| Compound | Symmetry | System | Functional | Result | measured |
|---|---|---|---|---|---|
| YSc2InN4 | C2/m | Zr substituting for Sc (site 2 of 3), 1 in 12 | r2SCAN | lattice constant a 10.37 Å; lattice constant b 4.660 Å; lattice constant c 9.328 Å; mean distance from the doped site to its 6 nearest neighbours 2.265 Å; change in volume per atom 0.145 % | - |
| Ni6GaAl5 | Cmmm | - | r2SCAN | lattice constant a 4.059 Å; lattice constant b 12.19 Å; lattice constant c 5.703 Å; density 6.552 g/cm³; mean distance to the nearest neighbour 2.476 Å; shortest distance between two atoms 2.474 Å | - |
| Pt2TaS3Se3 | P3m1 | - | r2SCAN+D3(BJ) | lattice constant a 3.565 Å; lattice constant c 16.82 Å; density 8.114 g/cm³; mean distance to the nearest neighbour 2.462 Å | - |
| SnGe4Se4Te | R3m | (0001) in-plane biaxial strain of +1.5% | r2SCAN | lattice constant a 4.089 Å; lattice constant c 53.13 Å; density 5.521 g/cm³; mean distance to the nearest neighbour 2.728 Å; shortest distance from Se to its first shell of neighbours 2.679 Å; longest distance from Se to its first shell of neighbours 3.161 Å | - |
| In4PAs2Sb | P-4m2 | - | r2SCAN | lattice constant a 4.368 Å; lattice constant c 12.30 Å | - |
| K2ScBiTe4 | P2/m | Pb substituting for Bi, 1 in 4 | r2SCAN | lattice constant a 7.749 Å; lattice constant b 4.430 Å; lattice constant c 8.555 Å; mean distance from the doped site to its 6 nearest neighbours 3.174 Å; change in volume per atom 0.158 % | - |
| Be4CdTe5 | I-4m2 | - | r2SCAN | lattice constant a 4.096 Å; lattice constant c 29.72 Å; density 5.237 g/cm³; mean distance to the nearest neighbour 2.500 Å | - |
| Th3P4-type La3Se4 | - | - | BEEF-vdW | lattice constant a 9.165 Å | a = 9.048 Å (Th3P4 type) |
| La6BiSb3Te2 | P-1 | - | r2SCAN | lattice constant a 4.636 Å; lattice constant b 9.275 Å; lattice constant c 10.37 Å | - |
| Hg3Zn3S2Se4 | P3m1 | - | r2SCAN | lattice constant a 4.108 Å; lattice constant c 20.44 Å | - |
| AgZnPO4 | I-4 | - | HSE06 | lattice constant a 5.158 Å; lattice constant c 7.609 Å; density 4.401 g/cm³; mean distance to the nearest neighbour 1.723 Å | - |
| Ba4SiGeS4Se4 | Pm | -1.5% uniaxial strain along [010] | r2SCAN | lattice constant a 7.008 Å; lattice constant b 6.776 Å; lattice constant c 9.071 Å; density 4.447 g/cm³; mean distance to the nearest neighbour 2.501 Å; shortest distance from Ba to its first shell of neighbours 3.179 Å | - |
| Al8SiCN4S2 | Amm2 | - | r2SCAN | lattice constant a 6.830 Å; lattice constant b 6.759 Å; lattice constant c 9.540 Å; density 2.837 g/cm³; mean distance to the nearest neighbour 2.009 Å; shortest distance from Si to its first shell of neighbours 2.270 Å | - |
| AlYO3 | Pnma | - | BEEF-vdW | lattice constant a 5.385 Å; lattice constant b 7.457 Å; lattice constant c 5.231 Å | a = 3.68 Å (perovskite, pseudocubic one-formula cell, on the paper's own axes) |
| Cu7Ag3 | P4/mmm | - | r2SCAN | lattice constant a 2.864 Å; lattice constant c 16.10 Å; density 9.657 g/cm³; mean distance to the nearest neighbour 2.546 Å; shortest distance between two atoms 2.459 Å | - |
| AlIn2PSb2 | Cm | under 2 GPa | HSE06 | lattice constant a 14.28 Å; lattice constant b 4.338 Å; lattice constant c 6.123 Å; density 5.128 g/cm³; mean distance to the nearest neighbour 2.514 Å; shortest distance from Sb to its first shell of neighbours 2.641 Å | - |
| ZnCdSSe | P2/m | - | r2SCAN | lattice constant a 6.622 Å; lattice constant b 3.820 Å; lattice constant c 6.625 Å; density 6.072 g/cm³; mean distance to the nearest neighbour 2.681 Å; β of the conventional cell 109.5 ° | - |
| α-Na2B4O7 | - | - | revPBE+D3 | lattice constant a 6.571 Å; lattice constant b 8.585 Å; lattice constant c 10.545 Å; cell angle α 93.37 degrees; cell angle β 94.93 degrees; cell angle γ 90.69 degrees | - |
| ordered CaSe0.25Te0.75 | Cmmm | -3% axial strain in the [010] direction | r2SCAN | lattice constant a 8.917 Å; lattice constant b 12.17 Å; lattice constant c 4.454 Å; density 4.275 g/cm³; mean distance to the nearest neighbour 3.023 Å; shortest distance from Te to its first shell of neighbours 3.043 Å | - |
| ScMoFe | Imma | - | PBEsol | lattice constant a 5.087 Å; lattice constant b 5.185 Å; lattice constant c 7.014 Å; density 7.064 g/cm³; mean distance to the nearest neighbour 2.650 Å | - |
| AlFe2B2 | P4/mbm | - | PBEsol | lattice constant a 5.553 Å; lattice constant c 2.811 Å; density 6.141 g/cm³; mean distance to the nearest neighbour 2.013 Å; shortest distance between two atoms 1.773 Å | - |
| Al3GaIn4P8 | Pm | Ge(Al) (site 3 of 3), 1/6 substitution | r2SCAN | lattice constant a 6.986 Å; lattice constant b 4.040 Å; lattice constant c 13.32 Å; mean distance from the doped site to its 4 nearest neighbours 2.466 Å; change in volume per atom 0.423 % | - |
| Y2SrBaO5 | P-1 | (001) in-plane biaxial strain of -0.75% | r2SCAN | lattice constant a 6.423 Å; lattice constant b 6.475 Å; lattice constant c 8.211 Å; density 5.376 g/cm³; mean distance to the nearest neighbour 2.314 Å; shortest distance from Y to its first shell of neighbours 2.207 Å | - |
| ZnZrSi | P-6m2 | - | r2SCAN | lattice constant a 3.974 Å; lattice constant c 3.637 Å; density 6.165 g/cm³; mean distance to the nearest neighbour 2.506 Å | - |
| TlAu3Sc4 | R-3m | under 3 GPa | r2SCAN | lattice constant a 4.814 Å; lattice constant c 23.52 Å; density 10.29 g/cm³; mean distance to the nearest neighbour 2.880 Å; mean distance from the Tl site to its 14 nearest neighbours 3.146 Å | - |
| PbFBr | Cmcm | unrelaxed symmetry: Cmcm | r2SCAN+rVV10 | lattice constant a 6.064 Å; lattice constant b 11.73 Å; lattice constant c 4.465 Å; density 6.399 g/cm³; mean distance to the nearest neighbour 2.582 Å; shortest distance from Pb to another atom 2.356 Å | - |
| MoSrN3 | P1 | Ta(Mo) (site 1 of 2), 1/6 substitution | HSE06 | lattice constant a 3.685 Å; lattice constant b 6.324 Å; lattice constant c 6.659 Å; mean distance from the doped site to its 5 nearest neighbours 2.003 Å; change in volume per atom 1.922 % | - |
| P2Se5 | P21/c | - | optB88-vdW | lattice constant a 6.989 Å; lattice constant b 20.360 Å; lattice constant c 5.742 Å; cell angle β 113.51 degrees | - |
| Ni | Fm-3m | - | PBE | lattice constant a 3.518 Å | a = 3.524 Å (powder, standard reference value, from (222) reflection, X-ray diffraction) |
| PbPd3 | Pm-3m | - | PBEsol | lattice constant a 4.038 Å | a = 4.031 Å (296 K, powder XRD) |
| Fe9PdPt2 | P4/mmm | -1% axial strain in the [001] direction | PBEsol | lattice constant a 3.692 Å; lattice constant c 10.91 Å; density 11.15 g/cm³; mean distance to the nearest neighbour 2.589 Å; shortest distance from Fe to its first shell of neighbours 2.586 Å; longest distance from Fe to its first shell of neighbours 2.611 Å | - |
| Zn4CuCa2Si3 | C222 | Sb(Si) (4-fold site), 1/9 substitution | r2SCAN | lattice constant a 5.753 Å; lattice constant b 5.784 Å; lattice constant c 10.72 Å; mean distance from the doped site to its 4 nearest neighbours 2.655 Å; change in volume per atom 2.148 % | - |